Tables give the ionization potential of U as 6.19 eV.

In the gas phase, Dy has an ionization potential of 5.94 eV as a free atom.

What is the ionization potential of Na? It is 5.14 eV.

The ionization potential of the C atom is 11.26 eV.

The ionization potential of At is 9.32 eV.

Tables give the ionization potential of No as 6.63 eV.